DFT (r2SCAN) run on lithium iron arsenide Li4FeAs2 (Immm, No. 71) finished: near-Fermi-level density of states (DOS, window half-width ≈ 0.2 eV) = 0.558 states/eV per atom, degree of spin polarisation around E_F = -51.66 %, largest local magnetic moment (spin contribution) = 3.188 μB, orbital moment of the most magnetic element = 0.051 μB
DFT (PBEsol) run on Ta3Mo, (100) film, about 9 Å thick ({110} on the underlying cubic axes) finished: near-Fermi-level density of states (DOS, window half-width ≈ 0.2 eV) = 0.943 states/eV per atom
DFT (LDA) run on CaLiGa3 (I-4m2), -4.5% uniaxial strain along [100] finished: near-Fermi-level density of states (DOS, window half-width ≈ 0.2 eV) = 0.361 states/eV per atom, energy relative to the unstrained structure = 8.940 meV per atom, tension-positive uniaxial stress = -3.001 GPa
vdW-DF3-opt1 run on Ta-W-Co compound Ta2WCo9 (P-3m1, No. 164), (0001) face, 18.6 Å slab finished: near-Fermi-level density of states (DOS, window half-width ≈ 0.2 eV) = 1.184 states/eV per atom
DFT (PBEsol) run on ordered Nb2In0.5Ga0.5C (P-6m2, No. 187) finished: near-Fermi-level density of states (DOS, window half-width ≈ 0.2 eV) = 0.431 states/eV per atom
DFT (PBEsol) run on UCo2Ge2 (I4/mmm), +2.4% biaxial strain in the (001) plane, other dimensions held finished: near-Fermi-level density of states (DOS, window half-width ≈ 0.2 eV) = 1.794 states/eV per atom, degree of spin polarisation around E_F = 68.06 %, largest local magnetic moment (spin contribution) = 1.707 μB, energy relative to the unstrained structure = 16.57 meV per atom, mean in-plane stress (negative in compression) = 7.104 GPa
DFT (r2SCAN) run on Ti-Ta-Sn compound TiTaSn (I4/mmm, No. 139), (0 0 1) face, 14.6 Å slab finished: near-Fermi-level density of states (DOS, window half-width ≈ 0.2 eV) = 0.504 states/eV per atom
r²SCAN+SOC run on BaAu2GaGe (I-4m2), -0.75% biaxial strain in the (110) plane finished: near-Fermi-level density of states (DOS, window half-width ≈ 0.2 eV) = 0.427 states/eV per atom, energy relative to the unstrained structure = 0.567 meV per atom, mean in-plane stress (negative in compression) = -0.524 GPa
hybrid DFT (HSE06) run on vanadium nickel germanide V5NiGe4 (Pm, No. 6) finished: near-Fermi-level density of states (DOS, window half-width ≈ 0.2 eV) = 0.340 states/eV per atom
WC run on In (0 0 1) (P4132, No. 213), 8.1 Å slab (remark: doubtful) finished: near-Fermi-level density of states (DOS, window half-width ≈ 0.2 eV) = 0.426 states/eV per atom
r²SCAN+D3(BJ) run on Au2Br3Cl (Pm) finished: near-Fermi-level density of states (DOS, window half-width ≈ 0.2 eV) = 0.737 states/eV per atom, Hill shear modulus = 5.28 GPa, VRH Young's modulus = 14.49 GPa, Hill-averaged Poisson ratio = 0.372
DFT (LDA) run on V2In (I4/mmm), (110) surface, 4.5 Å film finished: near-Fermi-level density of states (DOS, window half-width ≈ 0.2 eV) = 1.302 states/eV per atom
MN15-L run on Co-Pd compound CoPd (R-3m, No. 166) finished: near-Fermi-level density of states (DOS, window half-width ≈ 0.2 eV) = 0.894 states/eV per atom, avg. Fermi velocity v_F = 4.130 10⁵ m/s, degree of spin polarisation around E_F = -75.44 %, largest local magnetic moment (spin contribution) = 2.210 μB [observed: CoPd (alloy, Fm-3m): ordered moment 2 μB (for Co, neutron diffuse scattering)]
LDA (VWN) run on ReNbS3Se (P3m1, No. 156) finished: near-Fermi-level density of states (DOS, window half-width ≈ 0.2 eV) = 0.822 states/eV per atom, largest local magnetic moment (spin contribution) = 0.085 μB
DFT (PBEsol) run on Zr6SnBi2 (P-62m), (10-10) surface, 6.7 Å film finished: near-Fermi-level density of states (DOS, window half-width ≈ 0.2 eV) = 1.328 states/eV per atom
DFT (r2SCAN) run on Hf-Pt-Zn compound HfPt3Zn2 (P4/mmm, No. 123), with the lattice vectors of VPt3Zn2 finished: near-Fermi-level density of states (DOS, window half-width ≈ 0.2 eV) = 0.361 states/eV per atom
r²SCAN+D3(BJ) run on gallium selenide GaSe (P63/mmc, No. 194) finished: near-Fermi-level density of states (DOS, window half-width ≈ 0.2 eV) = 0.344 states/eV per atom, avg. Fermi velocity v_F = 7.320 10⁵ m/s, structural energy difference relative to the I4/mmm form = 120.3 meV per atom
rMS-RPBEl run on ScBiS2 (C2/c) finished: near-Fermi-level density of states (DOS, window half-width ≈ 0.2 eV) = 0.122 states/eV per atom
WC run on Nb-Ru-Co-Ga compound NbRuCoGa (F-43m, No. 216) finished: near-Fermi-level density of states (DOS, window half-width ≈ 0.2 eV) = 0.549 states/eV per atom, avg. Fermi velocity v_F = 2.585 10⁵ m/s, degree of spin polarisation around E_F = 79.14 %, largest local magnetic moment (spin contribution) = 0.834 μB
DFT (r2SCAN) run on Ir-Ag-Cu-Al compound IrAgCu2Al4 (P3m1, No. 156), +1.6% uniaxial strain parallel to [0001] finished: near-Fermi-level density of states (DOS, window half-width ≈ 0.2 eV) = 0.221 states/eV per atom, energy relative to the unstrained structure = 2.782 meV per atom, tension-positive uniaxial stress = 3.470 GPa
hybrid DFT (HSE06) run on Co-Ni-Al compound Co2NiAl3 (P3m1, No. 156), (11-20) face, 4.0 Å slab finished: near-Fermi-level density of states (DOS, window half-width ≈ 0.2 eV) = 0.233 states/eV per atom, degree of spin polarisation around E_F = 26.25 %, largest local magnetic moment (spin contribution) = 1.998 μB
HSE12s run on PbSi3CGe3 (Amm2, No. 38) finished: near-Fermi-level density of states (DOS, window half-width ≈ 0.2 eV) = 0.211 states/eV per atom
mBEEF run on Sc-Cd-Zn compound ScCd2Zn (Fm-3m, No. 225) finished: near-Fermi-level density of states (DOS, window half-width ≈ 0.2 eV) = 0.337 states/eV per atom, avg. Fermi velocity v_F = 7.652 10⁵ m/s
DFT (r2SCAN) run on rock-salt GaAs (Fm-3m, No. 225) finished: near-Fermi-level density of states (DOS, window half-width ≈ 0.2 eV) = 0.524 states/eV per atom, avg. Fermi velocity v_F = 9.239 10⁵ m/s
r²SCAN+SOC run on Y-Zr-Zn compound YZr2Zn (P4mm, No. 99) finished: near-Fermi-level density of states (DOS, window half-width ≈ 0.2 eV) = 1.063 states/eV per atom, avg. Fermi velocity v_F = 2.157 10⁵ m/s
MS1 run on HfNb2Mo3 (Amm2), on the lattice of TiNb2Mo3 finished: near-Fermi-level density of states (DOS, window half-width ≈ 0.2 eV) = 0.851 states/eV per atom
DFT (PBEsol) run on copper cobalt chromium oxide CuCo2CrO4 (C2/m, No. 12), under biaxial strain of +2.4% in the (001) plane finished: near-Fermi-level density of states (DOS, window half-width ≈ 0.2 eV) = 0.266 states/eV per atom, degree of spin polarisation around E_F = 7.98 %, largest local magnetic moment (spin contribution) = 3.352 μB, mean in-plane stress (negative in compression) = 8.241 GPa
HISS run on GeTa3C3Sn (Amm2) finished: near-Fermi-level density of states (DOS, window half-width ≈ 0.2 eV) = 0.267 states/eV per atom
DFT (PBEsol) run on ordered Sn0.375Ge0.25Si0.375 (P3m1, No. 156) finished: near-Fermi-level density of states (DOS, window half-width ≈ 0.2 eV) = 0.180 states/eV per atom
DFT (r2SCAN) run on Zr3Bi (P63/mmc) finished: near-Fermi-level density of states (DOS, window half-width ≈ 0.2 eV) = 1.181 states/eV per atom
HSE03+SOC run on lanthanum gold nitride La3AuN3 (P4/mmm, No. 123) finished: near-Fermi-level density of states (DOS, window half-width ≈ 0.2 eV) = 0.231 states/eV per atom
DFT (r2SCAN) run on TiMo2Si2C5 (R3m), +2% biaxial strain in the (0001) plane, other dimensions held finished: near-Fermi-level density of states (DOS, window half-width ≈ 0.2 eV) = 0.409 states/eV per atom, energy relative to the unstrained structure = 13.57 meV per atom, mean in-plane stress (negative in compression) = 8.847 GPa